Simulation summary

| Compound | Space group | Case | Theory | Remark | Result | experimental value |
|---|---|---|---|---|---|---|
| tetragonal RhNb2Ta3 | P4/mmm, No. 123 | - | LDA | - | mean density of states in a window of roughly ±0.2 eV centred on EF 0.828 states/eV per atom | - |
| rhombohedral FeBiO3 | R3m, No. 160 | - | optB88-vdW | - | mean density of states in a window of roughly ±0.2 eV centred on EF 0.731 states/eV per atom; near-EF spin polarization -58.35 %; maximum spin magnetic moment on a single atom 3.657 Bohr magnetons | FeBiO3 (rhombohedrally distorted perovskite, R3c): ordered moment = 4.11 μB (single crystal, for Fe) |
| Ca2CdSi | Fm-3m | - | r2SCAN+SOC | - | mean density of states in a window of roughly ±0.2 eV centred on EF 0.273 states/eV per atom; average electron speed at the Fermi level 4.509 10⁵ m/s | - |
| monoclinic InCuSr | C2/m, No. 12 | - | HSE06 | - | mean density of states in a window of roughly ±0.2 eV centred on EF 0.412 states/eV per atom | - |
| cubic VNi | Pm-3m, No. 221 | keeping the MoV lattice | PBEsol | - | mean density of states in a window of roughly ±0.2 eV centred on EF 1.646 states/eV per atom; average electron speed at the Fermi level 2.661 10⁵ m/s; near-EF spin polarization 21.87 %; maximum spin magnetic moment on a single atom 1.352 Bohr magnetons | - |
| tetragonal CuTa | P4/mmm, No. 123 | - | LDA | - | mean density of states in a window of roughly ±0.2 eV centred on EF 0.800 states/eV per atom; average electron speed at the Fermi level 5.473 10⁵ m/s | - |
| CuAsS | P-3m1 | -2.4% biaxial strain in the (10-10) plane, other dimensions held | PBEsol | - | mean density of states in a window of roughly ±0.2 eV centred on EF 0.253 states/eV per atom; energy relative to the unstrained structure 13.04 meV per atom; mean in-plane normal stress in the tension-positive convention -4.987 GPa | - |
| MnFe2 | Fmmm | (001) surface, 6.0 Å film | PBEsol | - | mean density of states in a window of roughly ±0.2 eV centred on EF 1.389 states/eV per atom; near-EF spin polarization 14.17 %; maximum spin magnetic moment on a single atom 2.127 Bohr magnetons | - |
| trigonal MoW2O6 | P-31m, No. 162 | - | HSE03 | doubtful: the average over energy may be far from the value at the Fermi level itself, and can even change the other way | mean density of states in a window of roughly ±0.2 eV centred on EF 0.269 states/eV per atom | - |
| CdCu4S5 | I-4 | - | PBEsol | - | mean density of states in a window of roughly ±0.2 eV centred on EF 0.715 states/eV per atom | - |
| CSn4 | I41/amd | - | PBEsol | doubtful | mean density of states in a window of roughly ±0.2 eV centred on EF 0.342 states/eV per atom | - |
| HfV2Ga4 | I4/mmm | - | r2SCAN+D3(BJ)-ATM+SOC | - | mean density of states in a window of roughly ±0.2 eV centred on EF 0.331 states/eV per atom | - |
| HfPdAuAl | F-43m | - | HSE06 | - | mean density of states in a window of roughly ±0.2 eV centred on EF 0.330 states/eV per atom; average electron speed at the Fermi level 7.388 10⁵ m/s; Hill-averaged shear modulus GH 17.74 GPa; Hill-averaged Young's modulus 51.32 GPa; second-order elastic constant C11 174.9 GPa; second-order elastic constant C12 152.5 GPa | - |
| tetragonal NiPt2Hf | P4/mmm, No. 123 | - | LDA | - | mean density of states in a window of roughly ±0.2 eV centred on EF 0.212 states/eV per atom; average electron speed at the Fermi level 3.020 10⁵ m/s | - |
| hexagonal CuBaSi | P63/mmc, No. 194 | - | HSE06 | - | mean density of states in a window of roughly ±0.2 eV centred on EF 0.477 states/eV per atom | - |
| tetragonal In3Sc2 | P4/m, No. 83 | (100) surface, thickness t = 17.7 Å | r2SCAN | - | mean density of states in a window of roughly ±0.2 eV centred on EF 0.681 states/eV per atom | - |
| trigonal MoVC | P3m1, No. 156 | (11-20) surface, thickness t = 4.4 Å | HSE06 | - | mean density of states in a window of roughly ±0.2 eV centred on EF 0.455 states/eV per atom | - |
| cubic SnCuIn | F-43m, No. 216 | - | r2SCAN+rVV10 | - | mean density of states in a window of roughly ±0.2 eV centred on EF 0.340 states/eV per atom; average electron speed at the Fermi level 11.67 10⁵ m/s | - |
| monoclinic FeMn3B3C | Pm, No. 6 | ε_biax = +2.4% in the (001) plane | AM05 | - | mean density of states in a window of roughly ±0.2 eV centred on EF 0.512 states/eV per atom; near-EF spin polarization -47.14 %; maximum spin magnetic moment on a single atom 1.682 Bohr magnetons | - |
| tetragonal In4BaGe2Si | P4/mmm, No. 123 | keeping the BaMg4Ge2Si lattice | PBEsol+D3(BJ) | - | mean density of states in a window of roughly ±0.2 eV centred on EF 0.532 states/eV per atom | - |
| cubic perovskite NiSmO3 | - | optimized from Pm-3m input geometry | LDA | - | mean density of states in a window of roughly ±0.2 eV centred on EF 1.822 states/eV per atom; near-EF spin polarization 89.48 %; maximum spin magnetic moment on a single atom 5.155 Bohr magnetons | - |
| Fe2Pd4CuPt | Cmmm | at 8 GPa | PBEsol | - | mean density of states in a window of roughly ±0.2 eV centred on EF 0.680 states/eV per atom; near-EF spin polarization -34.38 %; maximum spin magnetic moment on a single atom 3.189 Bohr magnetons | - |
| hexagonal GaTi4GeN2 | P-6m2, No. 187 | - | LDA | - | mean density of states in a window of roughly ±0.2 eV centred on EF 0.490 states/eV per atom | - |
| trigonal Al2Ga2N3P | P3m1, No. 156 | ε_biax = -0.8% in the (0001) plane | vdW-DF2 | - | mean density of states in a window of roughly ±0.2 eV centred on EF 0.057 states/eV per atom; energy relative to the unstrained structure 1.623 meV per atom; mean in-plane normal stress in the tension-positive convention -2.287 GPa | - |